{"compound": "monoclinic CaY2Te4", "space_group": "P2/m, no. 10", "method": "r²SCAN+rVV10", "density [g/cm³]": 5.06, "energy relative to the most stable decomposition products [meV/atom]": 13, "atomization energy per atom [eV/atom]": 4.73}
{"compound": "triclinic BaLaZnNbO6", "space_group": "P1, no. 1", "system": "at a temperature of 300 K", "method": "DFT (r2SCAN)", "size of cubic forces relative to harmonic forces in per cent for classical thermal motion": 15, "percentage contribution of four-phonon processes to the scattering of heat-carrying phonons": 8, "tunnelling contribution as a percentage of thermal conductivity": 24}
{"compound": "2H-NbS2", "method": "r²SCAN+rVV10", "energy barrier for interlayer sliding [meV/Å^2]": 2.29}
{"compound": "C11H14N3O5P", "space_group": "P-1", "method": "r²SCAN+rVV10", "effective mass of electrons at an angle of 10° to the crystallographic a axis [m0]": 13}
{"compound": "Fm-3m ZrO2(110) on P-4m2 InGaSb2(112) [zincblende (110)]", "method": "r²SCAN+rVV10 with HSE06 band edges", "barrier height for holes going from ZrO2 to InGaSb2 [eV]": -3.58, "barrier height for electrons going from InGaSb2 to ZrO2 [eV]": 1.30}
{"compound": "tetragonal CaCuTeF", "space_group": "P4/nmm, no. 129", "method": "DFT (r2SCAN)", "r2SCAN Eg w/o SOC [eV]": 2.22}
{"compound": "monoclinic C8H8CuN6O4", "space_group": "P21/c, no. 14", "system": "Cu 2p core level, reference: copper, in space group 225", "method": "DFT (r2SCAN)", "remark": "Divalent Cu's line probably comes out about 1.5 eV too low, so even the shift's sign may be wrong", "core-level shift in the initial-state approximation [eV]": 0.04}
{"compound": "hexagonal FeIrGa", "space_group": "P-62m, no. 189", "method": "DFT (r2SCAN)", "Im ε_inter at ħω = 0.5 eV": 38, "Im ε_inter at ħω = 0.75 eV": 39, "Im ε_inter at ħω = 1 eV": 38, "Im ε_inter at ħω = 1.25 eV": 30, "Im ε_inter at ħω = 1.5 eV": 32, "Im ε_inter at ħω = 2 eV": 25}
{"compound": "CaIr2Zn2B", "space_group": "P4/mmm", "method": "DFT (r2SCAN)", "EFG tensor eigenvalue Vzz for Ca [×10²¹ V/m²]": -1.42, "EFG asymmetry (Ca)": 0.00, "magnitude of the Ca quadrupole coupling constant [MHz]": 1.40, "highest nuclear quadrupole resonance frequency of calcium [MHz]": 0.300, "EFG tensor eigenvalue Vzz for Zn [×10²¹ V/m²]": -6.20, "EFG asymmetry (Zn)": 0.00}
{"compound": "monoclinic Sc8P3S4", "space_group": "C2/m, no. 12", "method": "DFT (r2SCAN)", "orbital-resolved DOS at EF for Sc 3d (eV⁻¹ per Sc atom)": 0.66, "orbital-resolved DOS at EF for P 3p (eV⁻¹ per P atom)": 0.076, "orbital-resolved DOS at EF for S 3p (eV⁻¹ per S atom)": 0.050}
{"compound": "monoclinic Cu10Hg3Zn2Sn5S20(20-1) surface", "space_group": "C2, no. 5", "system": "outermost layer Cu, subsurface S, Sn and CuS2", "method": "DFT (r2SCAN)", "E_vac − EF [eV]": 5.4}
{"compound": "La3OsO7", "space_group": "Cmcm", "method": "r²SCAN and HSE06", "total (electronic + ionic) dielectric constant": 36}